{"compound": "Ru2ZnSn", "space_group": "Fm-3m", "method": "DFT-r2SCAN", "energy above hull [meV/atom]": 74, "cohesive energy [eV/atom]": 4.39, "states at Fermi level [per eV per atom]": 0.86, "unenhanced Sommerfeld coefficient [mJ/(mol K²)]": 8.08, "density [g/cm³]": 10.75, "formation energy with spin-orbit coupling [eV/atom]": -0.054}
{"compound": "SrCaInN", "space_group": "Cmcm", "method": "DFT-r2SCAN", "energy above hull [meV/atom]": 7, "cohesive energy [eV/atom]": 3.53, "states at Fermi level [per eV per atom]": 0.28, "unenhanced Sommerfeld coefficient [mJ/(mol K²)]": 2.64, "density [g/cm³]": 4.37}
{"compound": "LaNiO3", "space_group": "Imma", "system": "-4.5% biaxial strain in the (001) plane, other dimensions held", "measured": "LaNiO3 (R-3c): Sommerfeld coefficient = 11.7 mJ/(mol K²) (on a single crystal)", "method": "PBEsol+DMFT", "electronic heat capacity coefficient γ [mJ/(mol K²)]": 7.055}
{"compound": "Zr4FePt", "space_group": "I422", "method": "DFT-r2SCAN", "energy above hull [meV/atom]": 60, "cohesive energy [eV/atom]": 5.93, "states at Fermi level [per eV per atom]": 0.99, "unenhanced Sommerfeld coefficient [mJ/(mol K²)]": 14.04, "density [g/cm³]": 8.59, "formation energy with spin-orbit coupling [eV/atom]": -0.417}
{"compound": "Y2Cr2B3", "space_group": "C2/m", "system": "on the lattice of Y2Cr2C3", "method": "PBEsol+DMFT", "electronic heat capacity coefficient γ [mJ/(mol K²)]": 14.763}
{"compound": "NaEr(PO4)F", "space_group": "C2/m", "method": "DFT-r2SCAN", "vibrational entropy (50 K) [J/(mol K)]": 11.2, "vibrational entropy (100 K) [J/(mol K)]": 44.0, "vibrational entropy (200 K) [J/(mol K)]": 110.4, "vibrational entropy (298 K) [J/(mol K)]": 163.2, "vibrational entropy (600 K) [J/(mol K)]": 276.8, "vibrational entropy (1000 K) [J/(mol K)]": 372.0}
{"compound": "Zr4Co3Si", "space_group": "Pm", "method": "DFT-r2SCAN", "energy above hull [meV/atom]": 136, "cohesive energy [eV/atom]": 5.57, "states at Fermi level [per eV per atom]": 0.58, "unenhanced Sommerfeld coefficient [mJ/(mol K²)]": 10.96, "density [g/cm³]": 7.01}
{"compound": "SrCa2AlO", "space_group": "P4/mmm", "method": "DFT-r2SCAN", "energy above hull [meV/atom]": 59, "cohesive energy [eV/atom]": 3.82, "states at Fermi level [per eV per atom]": 0.52, "unenhanced Sommerfeld coefficient [mJ/(mol K²)]": 6.15, "density [g/cm³]": 2.89}
{"compound": "TaPd2Au", "space_group": "I4/mmm", "method": "PBEsol+DMFT", "electronic heat capacity coefficient γ [mJ/(mol K²)]": 6.468}
{"compound": "ZrTi2Si2", "space_group": "P4/mbm", "method": "PBEsol+DMFT", "electronic heat capacity coefficient γ [mJ/(mol K²)]": 10.875}
{"compound": "ZrAuAl", "space_group": "P-62m", "method": "DFT-r2SCAN", "energy above hull [meV/atom]": 0.0, "cohesive energy [eV/atom]": 4.93, "states at Fermi level [per eV per atom]": 0.28, "unenhanced Sommerfeld coefficient [mJ/(mol K²)]": 1.95, "density [g/cm³]": 9.40, "formation energy with spin-orbit coupling [eV/atom]": -0.740}
{"compound": "Dy4NiZn", "space_group": "F-43m", "method": "PBEsol+DMFT at 600 K with a fixed double counting", "remark": "4f levels left out", "magnetic ions' share of the states at the poorer edge of the gap by DMFT, taken as 0 if there is no gap or a wide band sets it [%]": 0.00, "electronic heat capacity coefficient by DMFT [mJ/(mol K²)]": 13.32}